r²SCAN+rVV10 gives BaSnOTe in Pnma (at 600 K) a κ_lat (a axis) of 0.43 W m-1 K-1, a lattice contribution to the b-axis thermal conductivity of 0.71 W m-1 K-1 and a c-axis phonon thermal conductivity kph of 0.59 W m-1 K-1.
DFT (r2SCAN) predicts that BaPtIn in P2_13, cubic has a magnitude of the In quadrupole coupling constant of 389 MHz and a highest zero-field quadrupole resonance frequency of the In nuclei of 64.8 MHz.
DFT (r2SCAN) predicts that Ti2WIn in P4/mmm (+2% uniaxial strain along [110]) has a near-Fermi-level density of states (DOS, window half-width ≈ 0.2 eV) of 0.587 states/eV per atom, an average vF of 3.575 10⁵ m/s, a strain energy Es of 4.414 meV/atom and a uniaxial stress (tension positive) of 4.054 GPa.
HSE06 + spin-orbit coupling predicts that mobile holes (h⁺) in permingeatite (Cu3SbSe4) has a thermopower S with 1e+18 carriers/cm³ at 900 K of 16 μV/K, a thermopower S with 1e+19 carriers/cm³ at 900 K of 21 μV/K, a thermopower S with 1e+20 carriers/cm³ at 900 K of 61 μV/K and a thermopower S with 1e+21 carriers/cm³ at 900 K of 113 μV/K.
DFT (PBEsol) predicts that YZr3 in P6_3/mmc, hexagonal has a volume per atom of 24.1 Å³/atom.
DFT (r2SCAN) predicts that BaAu2Zn3 in C2/m, monoclinic has a plasma frequency of 4.06 eV, a √⟨v_F²⟩ of 6.60 ×10⁵ m/s, a bulk resistivity × electron mean free path of 21.1 ×10⁻¹⁶ Ω m², an ωp,min of 2.28 eV, an ωp,max of 5.00 eV and a ρ × λ (best axis) of 14.1 ×10⁻¹⁶ Ω m².
DFT (r2SCAN) predicts that Ag2GeS3 in Cmc2_1, orthorhombic has an orientation-averaged linear expansion coefficient α(300 K) of 6.9 10⁻⁶/K, a coefficient of thermal expansion at 300 K in the full quasiharmonic approximation of 7.2 10⁻⁶/K, a mode-averaged Grüneisen parameter ⟨γ⟩ at T = 300 K of 0.67, a thermal pressure coefficient at 300 K of 1.1 MPa/K, a zero-point volume expansion of 0.52 % of volume and an average atomic volume at 300 K of 22.54 Å³/atom. In experiments on Ag2GeS3 (Cmc21), the volume is 22.06 Å³/atom (diffraction).
DFT (PBEsol) gives Mg7S2Se2Te3 in R3m (-1.5% biaxial strain in the (11-20) plane) a volume per atom of 27.5 Å³/atom.
DFT (r2SCAN) predicts that YPt2B in P6_222, hexagonal (remark: without LO-TO splitting) has a maximum zone-center phonon frequency (no LO-TO splitting) of 675 cm-1.
r²SCAN + spin-orbit coupling predicts that mobile holes (h⁺) in BaZrGe2O7 in C2, monoclinic has a thermopower S with 1e+18 carriers/cm³ at 300 K of 688 μV/K, a thermopower S with 1e+19 carriers/cm³ at 300 K of 490 μV/K, a thermopower S with 1e+20 carriers/cm³ at 300 K of 297 μV/K and a thermopower S with 1e+21 carriers/cm³ at 300 K of 132 μV/K.
hybrid DFT (HSE06) predicts that TlIO3 in R3m (remark: doubtful: two programs disagree under PBEsol) has a calculated bandgap energy of 4.10 eV.
r²SCAN shifted to the HSE06 gap gives Au3SnP7 in P2_1/m, monoclinic a calculated absorption edge offset above Eg of 0.59 eV, a photon energy at which the direct absorption coefficient reaches 10 μm⁻¹ of 1.65 eV, a direct optical absorption coefficient α at λ = 589 nm of 39 per μm and a photovoltaic efficiency limit of a 0.5 μm film from direct optical transitions of 9.1 %.
BLYP predicts that MgTaCo6 in P4/mmm, tetragonal has a formation energy of -0.06 eV/atom.
hybrid DFT (HSE06) gives Pr2O2(CO3) in Cmcm, orthorhombic (remark: 4f levels left out) a calculated minimum direct energy gap of 5.46 eV.
HSE06 + spin-orbit coupling gives electrons in CaAl2O4 in P21/c a peak thermoelectric power factor per relaxation time at 300 K of 2.7 ×10¹⁰ W/(m K² s), a peak thermoelectric power factor per relaxation time at 600 K of 7.5 ×10¹⁰ W/(m K² s) and a peak thermoelectric power factor per relaxation time at 900 K of 14 ×10¹⁰ W/(m K² s).
DFT (r2SCAN) predicts that Li2Cu5Si4O14 in P-1, triclinic has an electron effective mass of 25.00 mₑ.
DFT (PBEsol) gives MgCdZn3S5 in R3m, rhombohedral (-1% [1-100] uniaxial strain) a minimum optical phonon frequency ω_min at the Γ point (imaginary modes negative) of 34.97 cm-1, a ⟨ε∞⟩ of 5.720 and a long-wavelength index of refraction (isotropic average) of 2.392.
DFT (PBEsol) predicts that Ti3Cr3C4 in P3m1 has a calculated bandgap energy of 0.00 eV.
DFT (r2SCAN) gives Ba2Ta2O7 in Cmcm, orthorhombic (remark: without LO-TO splitting) a maximum zone-center phonon frequency (no LO-TO splitting) of 866 cm-1.
DFT (PBEsol) gives LiSr2AgP2 in P-6m2, hexagonal (fixed LiBa2AgP2 cell) a C33 of 56.40 GPa, a C44 of 21.55 GPa, an isotropic Poisson ratio (VRH) of 0.177, a longitudinal wave speed cL in a polycrystal of 4.200 km s⁻¹, a S-wave velocity of the polycrystalline material of 2.632 km s⁻¹ and a ΘD (elastic) of 294.9 K.
DFT (r2SCAN) predicts that Ga7As4Sb3 in R3m, rhombohedral (at a pressure of 8 GPa) has a minimum optical phonon frequency ω_min at the Γ point (imaginary modes negative) of 29.79 cm-1.
SevenNet-l3i5 (machine-learned potential) predicts that KLaO2 in P6_3/mmc, hexagonal has a bulk elastic modulus of 67 GPa.
r²SCAN+rVV10 with HSE06 band edges gives a H interstitial defect (H_i) in CdAlAsSe in R3m, rhombohedral an ε(+/-) − Ev of 1.28 eV and an Ec − ε(+/-) of 0.73 eV.
DFT (r2SCAN) gives AgAu4In in C2/m a maximum ρλ over the transport axes of 11.2 ×10⁻¹⁶ Ω m².
DFT (r2SCAN) gives rhombohedral barium metatitanate a formation energy of -3.41 eV/atom. As measured, BaTiO3 (P4mm) has a formation enthalpy of -1659.8 kJ/mol (298 K).
DFT (r2SCAN) gives Y6Mg5Ag in Cmmm, orthorhombic an absorptive part of the interband relative permittivity at 0.5 eV of 38, an absorptive part of the interband relative permittivity at 0.75 eV of 23, an absorptive part of the interband relative permittivity at 1 eV of 18, an absorptive part of the interband relative permittivity at 1.25 eV of 18, an absorptive part of the interband relative permittivity at 1.5 eV of 20 and an absorptive part of the interband relative permittivity at 2 eV of 16.
r²SCAN + spin-orbit coupling predicts that electrons in Sr2AuP in P21/m (remark: The undoped crystal's own electrons and holes change the coefficient by 10 μV/K or more up to 10¹⁸ per cm³ at 900 K, and the second set's often at heavier doping and lower temperature too. Those values hang on the gap, and on giving electrons and holes the same relaxation time. r2SCAN usually makes a gap too narrow. HSE06 gives these bands a gap of 1.18 eV) has a peak thermoelectric power factor per relaxation time at 600 K for a thermopower magnitude of 100 μV/K or more of 20 ×10¹⁰ W/(m K² s).
r²SCAN + spin-orbit coupling gives Li2BaMg(PO4)2 in P-3, trigonal a r2SCAN Eg w/ SOC of 6.79 eV.
DFT (r2SCAN) gives ScAlWO6 in P-31c, trigonal a Sc-site Vzz of -0.36 ×10²¹ V/m², an EFG asymmetry parameter η at the Sc site of 0.00, a magnitude of the Sc quadrupole coupling constant of 1.92 MHz, a highest zero-field quadrupole resonance frequency of the Sc nuclei of 0.412 MHz, an Al-site Vzz of -0.005 ×10²¹ V/m² and an EFG asymmetry parameter η at the Al site of 0.00.
DFT (PBEsol) predicts that Ga2Al2N3P in P3m1, trigonal (remark: without LO-TO splitting) has a maximum zone-center phonon frequency (no LO-TO splitting) of 715 cm-1.
DFT (r2SCAN) predicts that NbCuGe in Pnma, orthorhombic has a magnetic moment of 0.00 μ_B/atom.
hybrid DFT (HSE06) predicts that the (10-10) surface of AgCuF6 in R-3 (4.5 Å film) has a surface electron affinity (EA) of 8.02 eV.